DFT results

triclinic TiCCl4F4 [No. 2] / r2SCAN+rVV10 / volume per atom 19 A^3/atom
1T-SnSe2 [P-3m1], sheet, 2 layers / PET-MAD-S 1.6+D3(BJ) (machine-learned potential) / cleaving energy 0.3 J/m2
cubic NaAg3I4 [No. 215], -0.75% biaxial strain in the (001) plane / PBE / theoretical minimum vertical band gap 1.802 eV
CsCl-type RhAl, -1.5% uniaxial strain along [111] / PBEsol / ρλ perpendicular to the c-axis 16.86 10⁻¹⁶ Ω m² / c-axis resistivity–mean free path product 17.30 10⁻¹⁶ Ω m² / total energy per atom referenced to zero strain 3.035 meV atom⁻¹ / σ_uniaxial (tensile > 0) -4.951 GPa
rhombohedral GaAlO3 [No. 161] / HSE06 / theoretical band gap E_g 5.9 eV; vs experiment: GaAlO3 (alloy, R-3c): band gap 6.45 eV (film, XPS energy-loss onset)
cubic CaAl2O4 [No. 227], compare: structure / BEEF-vdW against the same structure / E − E_ref in BEEF-vdW (ref: lower-energy structure in the trial report) 114 meV atom⁻¹
Cs2V2HF5 [Amm2] / HSE06 / volume per atom 19 A^3/atom
orthorhombic Pb3EuSe4 [No. 65] / r2SCAN+rVV10 / volume per atom 29 A^3/atom
cubic Ta2Co21B6 [No. 225] / r²SCAN / heat of formation -0.2 eV atom⁻¹
tetragonal Ag3PS4 [No. 121] / HSE06 with spin-orbit coupling / theoretical band gap E_g 2.1 eV; vs experiment: Ag3PS4 (Pmn21): band gap 2.43 eV (powder, diffuse reflectance)
orthorhombic TiF2Cl2 [No. 65], +1% biaxial strain in the (010) plane, other dimensions held / PBE0 / theoretical band gap E_g 3.4 eV
Li2La2AsI5 [Cmmm] / r2SCAN+rVV10 / separation ΔE between the top valence band and the next lower band at the hole band edge 0.10 eV / smallest vertical gap to the next band up among states near the conduction band edge 1.46 eV / closest approach in energy of the top valence band to the next lower band around the VBM 0.00 eV / energy separation between the CBM and the opposite-spin conduction band edge 0.00 eV / magnitude of the exchange splitting of the valence band edge 0.00 eV
orthorhombic In2AlN3 [No. 44] / r2SCAN+D4 / theoretical band gap E_g 1.0 eV
hexagonal Ba2Li2CS(11-20) slab [No. 187], 4.1 Å film / PBEsol / electron work function 2.1 eV
MnPSe3 [C2/m], sheet, 2 layers / rVV10 (remark: not the ground state) / cleaving energy 0.3 J/m2
orthorhombic Ba2Rh(041) slab [No. 63] / PBE / specific surface energy 0.2 J/m2